orthorhombic perovskite YInO3 (at 3 GPa) was studied in r²SCAN (remark: without LO-TO splitting), where its maximum zone-center phonon frequency (no LO-TO splitting) equals 642 1/cm. When YInO3 (P63cm) at ambient pressure is measured, the highest zone-centre phonon is 611 cm⁻¹ (powder, 295 K, Raman).

Within LDA, monoclinic GaB3As2PSb (No. 8) (remark: without LO-TO splitting) is found to have a maximum zone-center phonon frequency (no LO-TO splitting) of 675 1/cm.

orthorhombic ScNbO4 (No. 36) (+1.6% biaxial strain in the (001) plane) was studied in PET-MAD-S 1.6 (machine-learned potential) (remark: without LO-TO splitting), where its maximum zone-center phonon frequency (no LO-TO splitting) equals 915 1/cm.

Within r²SCAN+rVV10, BaCl2 (P-62m) (remark: without LO-TO splitting) is found to have a maximum zone-center phonon frequency (no LO-TO splitting) of 227 1/cm.

MgZn2WN4 (I-42m) was studied in r²SCAN (remark: without LO-TO splitting), where its maximum zone-center phonon frequency (no LO-TO splitting) equals 899 1/cm.

Within PET-MAD-S 1.6 (machine-learned potential), cubic TiTaMnNi (No. 216) (+0.5% biaxial strain in the (001) plane) (remark: without LO-TO splitting) is found to have a maximum zone-center phonon frequency (no LO-TO splitting) of 258 1/cm.

Within r²SCAN, monoclinic Ba2CdWO6 (No. 12) (remark: without LO-TO splitting) is found to have a maximum zone-center phonon frequency (no LO-TO splitting) of 831 1/cm. In experiments on Ba2CdWO6 (Fm-3m), the highest zone-centre phonon is 845 cm⁻¹ (powder, Raman).

fluorite-type PtAl2 was studied in LDA (remark: without LO-TO splitting), where its maximum zone-center phonon frequency (no LO-TO splitting) equals 303 1/cm.

Within PET-MAD-S 1.6 (machine-learned potential), trigonal In4NP2Bi (No. 156) (remark: without LO-TO splitting) is found to have a maximum zone-center phonon frequency (no LO-TO splitting) of 520 1/cm.

Ag3SO4F (P-43m) was studied in PET-MAD-S 1.6 (machine-learned potential) (remark: without LO-TO splitting), where its maximum zone-center phonon frequency (no LO-TO splitting) equals 1015 1/cm.

Within r²SCAN, tetragonal Y2AgZnAs2O2 (No. 115) (remark: without LO-TO splitting) is found to have a maximum zone-center phonon frequency (no LO-TO splitting) of 514 1/cm.

tetragonal Ti3Mo2Cu (No. 123) was studied in GGA-PBEsol (remark: without LO-TO splitting), where its maximum zone-center phonon frequency (no LO-TO splitting) equals 288 1/cm.

orthorhombic PdNiAuIn (No. 47) (-1% biaxial strain in the (001) plane) was studied in r²SCAN (remark: without LO-TO splitting), where its maximum zone-center phonon frequency (no LO-TO splitting) equals 203 1/cm.

LN-type ZnTiO3 was studied in r²SCAN (remark: without LO-TO splitting), where its maximum zone-center phonon frequency (no LO-TO splitting) equals 783 1/cm.

hexagonal Ta4WN5 (No. 187) was studied in SevenNet-l3i5 (machine-learned potential) (remark: without LO-TO splitting), where its maximum zone-center phonon frequency (no LO-TO splitting) equals 656 1/cm.

Zn2CoTeO6 (C2/c) was studied in r²SCAN+U (remark: without LO-TO splitting), where its maximum zone-center phonon frequency (no LO-TO splitting) equals 726 1/cm.

Within PET-OMAD-S (machine-learned potential), SnSbAs2 (Cm) (remark: without LO-TO splitting) is found to have a maximum zone-center phonon frequency (no LO-TO splitting) of 178 1/cm.

Within MACE-MPA-0 (machine-learned potential), monoclinic NbMoSn2S8 (No. 12) (remark: without LO-TO splitting) is found to have a maximum zone-center phonon frequency (no LO-TO splitting) of 315 1/cm.

tetragonal GaAl4As4Sb (No. 119) was studied in GFN1-xTB (tight binding) (remark: without LO-TO splitting), where its maximum zone-center phonon frequency (no LO-TO splitting) equals 379 1/cm.

monoclinic PtSeS (No. 12) was studied in r²SCAN+rVV10 (remark: without LO-TO splitting), where its maximum zone-center phonon frequency (no LO-TO splitting) equals 337 1/cm.

Within MACE-MPA-0+D3(BJ) (machine-learned potential), ilmenite-type MgGeO3 (R-3) (-3% biaxial strain in the (10-10) plane) (remark: without LO-TO splitting) is found to have a maximum zone-center phonon frequency (no LO-TO splitting) of 728 1/cm. In experiments on unstrained MgGeO3 (R-3), the highest zone-centre phonon is 719 cm⁻¹ (powder, 293 K, Raman spectroscopy).

Within HSE12s, tetragonal TaGe (No. 109) (remark: without LO-TO splitting) is found to have a maximum zone-center phonon frequency (no LO-TO splitting) of 264 1/cm.

Within PET-OMat-S (machine-learned potential), tetragonal Hf2TiRh (No. 123) (remark: without LO-TO splitting) is found to have a maximum zone-center phonon frequency (no LO-TO splitting) of 226 1/cm.

Sr2As2O7 (C2/m) was studied in r²SCAN (remark: has imaginary modes; without LO-TO splitting), where its maximum zone-center phonon frequency (no LO-TO splitting) equals 909 1/cm.